Measured properties

- SmCo3B2 (P6/mmm, Z = 1, diffraction): unit cell volume (measured) 67.71 Å³, or 11.29 Å³ per atom
- YBa2Cu3O6 (tetragonal, P4/mmm, 12 atoms per cell): unit cell volume (measured) 176.5 Å³, or 14.71 Å³ per atom
- CsNiF3 (2H, P63/mmc, Z = 2, X-ray diffraction): unit cell volume (measured) 176 Å³, or 17.60 Å³ per atom
- FeF3 (VF3 type, R-3c, hexagonal axes, 24 atoms per cell): unit cell volume (measured) 313.1 Å³, or 13.05 Å³ per atom